First-principles data

Crystal	Space group	System	Method	Result	experiment
monoclinic KNa2B3O6	#9	element: Na	a learned potential, harmonic, on a structure that the potential relaxed and DFT didn't	MLIP ratio of the top to the bottom of the first phonon gap (1 if gapless) 1.32; zero-point vibrational energy (ZPVE) from a machine-learning interatomic potential 97.5 meV/atom; vibrational entropy at 298 K from a machine-learning potential 232 J/(mol K); average vibrational frequency of Na from a machine-learning potential 159 1/cm; rms displacement of Na along one axis at 298 K from a machine-learned potential 0.157 Å	-
tetragonal HoPd2Si2 (holmium palladium silicide)	#139	-	r2SCAN, quasi-harmonic to first order, at constant pressure, with the electrons' part, if any	constant-pressure heat capacity Cp at 300 K computed with the r2SCAN functional 118.5 J/(mol K)	-
Heusler ScCu2Ga	#225	-	PET-OMAD-S (machine-learned potential)	lowest zone-center optical phonon frequency (negative if imaginary) 120.2 1/cm; linear CTE α_avg (300 K) 18.20 ppm/K; mean Gruneisen parameter ⟨γ⟩ (300 K) 2.139; isobaric heat capacity at 300 K 98.00 J/(mol K); third-law entropy at 298.15 K 144.88 J/(mol K)	-
tetragonal NaAg2As2 (sodium silver arsenide)	#139	element: Na	PET-MAD, harmonic, on a structure that the potential relaxed and DFT didn't	MLIP ratio of the top to the bottom of the first phonon gap (1 if gapless) 1.11; zero-point vibrational energy (ZPVE) from a machine-learning interatomic potential 20.4 meV/atom; vibrational entropy at 298 K from a machine-learning potential 226.0 J/(mol K); average vibrational frequency of Na from a machine-learning potential 108 1/cm; mean force constant of Na from a machine-learned potential 16 N/m; rms displacement of Na along one axis at 0 K from a machine-learned potential 0.0843 Å	-
tetragonal TiH2	-	at 12 GPa	GGA-PBEsol	lowest zone-center optical phonon frequency (negative if imaginary) 1256 1/cm; linear CTE α_avg (300 K) 3.913 ppm/K; mean Gruneisen parameter ⟨γ⟩ (300 K) 1.027; isobaric heat capacity at 300 K 25.968 J/(mol K); third-law entropy at 298.15 K 25.029 J/(mol K)	TiH2 (Fm-3m) at ambient pressure: linear thermal expansion coefficient = 12.53 10⁻⁶/K (powder, 303 to 673 K, in-situ EXAFS); TiH2 (I4/mmm) at ambient pressure: heat capacity = 30.3 J/(mol K) (298.15 K), standard entropy = 29.7 J/(mol K) (298.15 K)
hexagonal LiZnSb	-	element: Sb	PBEsol, harmonic	upper bound over lower bound of the lowest phononic bandgap from DFT-PBEsol (taken as 1 without a gap) 1; phonon zero-point energy (ZPE) with the PBEsol functional 28.6 meV/atom; vibrational entropy at 298 K (PBEsol) 109.2 J/(mol K); vibrational heat capacity at 298 K from PBEsol harmonic phonon calculations 70.8 J/(mol K); phonon band centre of the Sb sublattice (DFT-PBEsol) 111 1/cm; one-dimensional root mean square displacement of antimony atoms at 298 K (PBEsol) 0.114 Å	-
rock-salt TiN	Fm-3m	at 7.5 GPa	PET-OMAD-S (machine-learned potential)	linear CTE α_avg (300 K) 5.007 ppm/K; mean Gruneisen parameter ⟨γ⟩ (300 K) 1.334; isobaric heat capacity at 300 K 36.08 J/(mol K); third-law entropy at 298.15 K 29.40 J/(mol K)	TiN (Fm-3m) at ambient pressure: linear thermal expansion coefficient = 9.3 10⁻⁶/K (293 to 1273 K), heat capacity = 8.86 cal/(mol K) (298.15 K, low-temperature calorimetry), standard entropy = 30.29 J/(mol K) (298 K)
half-Heusler YPdBi	-	-	GGA-PBEsol	lowest zone-center optical phonon frequency (negative if imaginary) 130.7 1/cm; linear CTE α_avg (300 K) 10.86 ppm/K; mean Gruneisen parameter ⟨γ⟩ (300 K) 1.753; isobaric heat capacity at 300 K 73.83 J/(mol K); third-law entropy at 298.15 K 121.53 J/(mol K)	-
rhombohedral KIrTe2 (potassium iridium telluride)	#166	element: Te	r2SCAN+rVV10, harmonic, at constant volume	isochoric heat capacity at 298 K from r2SCAN harmonic lattice dynamics 96.4 J/(mol K)	-
hexagonal K2BaSrAs2 (potassium barium strontium arsenide)	#187	-	a learned potential, harmonic, on a structure that the potential relaxed and DFT didn't	MLIP ratio of the top to the bottom of the first phonon gap (1 if gapless) 1; zero-point vibrational energy (ZPVE) from a machine-learning interatomic potential 19.3 meV/atom; vibrational entropy at 298 K from a machine-learning potential 266.4 J/(mol K)	-
Ni4H5	R-3m	-	PBEsol, quasi-harmonic to first order, at constant pressure, with the electrons' part, if any	Cp at 300 K (PBEsol) 144.9 J/(mol K)	-
Li4Co5O10	C2/m	-	PET-OMat, harmonic, at constant volume, on a structure that the potential relaxed and DFT didn't	harmonic heat capacity at 298 K by a learned potential 346 J/(mol K)	-